## RuO2 in C2/m, #12
PBEsol+DMFT results
electronic specific-heat coefficient γ: 7.167 mJ/(mol K²)
experiment: RuO2 (P42/mnm): Sommerfeld coefficient 5.13 mJ/(mol K²) (from 1.1 to 10 K, from the heat capacity, on a single crystal)

## Sc5Nb2O12 in C2/m, #12, -1% biaxial strain in the (100) plane
PBEsol+DMFT results
electronic specific-heat coefficient γ: 2.91 mJ/(mol K²)